DFT results

crystal	space group	system	measured	functional	calculated bandgap energy [eV]
K	Im-3m	at 1 GPa	K (bcc, Im-3m) at ambient pressure: band gap = 0 eV (a metal, no gap)	r2SCAN	0.00
WMo3S8	Imm2	+0.75% uniaxial strain along [100]	-	GFN1-xTB (tight binding)	1.45
ScMgCuP2	P3m1	-	-	HSE06	0.26
ordered Sn0.5Ge0.5O2	I4_1/a	-	-	GW (G0W0 from PBE)	2.41
V3W	Fm-3m	-	-	PBEsol	0.00
Pb2SnSe2Te	I4/mmm	-	-	LDA	0.00
Cs2ThBr6	P-3m1	-	-	HSE06	5.26
MgO	Fm-3m	-	band gap = 7.8 eV	SCAN	5.69